DFT results

crystal, symmetry, case, theory, remark, result, experiment
amorphous P9Se51Te40, -, -, r2SCAN+rVV10, a learned potential made the glass; its conductivities tend to be high, Cahill minimum lattice thermal conductivity at 300 K 0.24 W m-1 K-1; high-T Cahill-Watson-Pohl minimum thermal conductivity 0.24 W m-1 K-1; longitudinal sound speed c_L 2.13 km s⁻¹; S-wave velocity 1.15 km s⁻¹, -
Cu6Ni5Mn, "Immm, #71", -, DFT-PBEsol, -, bulk modulus B 188 GPa, -
HfLa2N2Te2, "I4/mmm, #139", -, DFT-r2SCAN, -, V_zz at the Te nucleus 9.80 ×10²¹ V/m²; EFG asymmetry parameter η at the Te site 0.00, -
SiO2 (silicon dioxide), "I-42d, #122", "silicon 2p core state, reference: silicon, in space group 227", DFT-r2SCAN, -, E_B measured from E_VBM 99.93 eV; chemical shift of the core level 1.14 eV; core-level shift in the initial-state approximation -1.75 eV; screening contribution to the core-level shift 2.89 eV, -
"crystalline IrNi in contact with a-Al2O3, with 4.5 interfacial O atoms per nm²", -, -, r2SCAN with HSE06 band edges, a learned potential made the glass; doubtful, φ_Bp 2.767 eV, -
α-arsenic(III) telluride, -, -, AM05, -, volume per atom 28.4 Å3/atom, "volume 28.35 Å³/atom (300 K, diffraction)"
NiCoSi, "P63/mmc, #194", using the CoPdSi cell parameters, revTPSS, -, net spin moment 0.00 Bohr magnetons per atom, -
C4H9Cl2F3O3PSSb, "P21/c, #14", -, rVV10, -, formation energy from the elements -0.77 eV per atom, -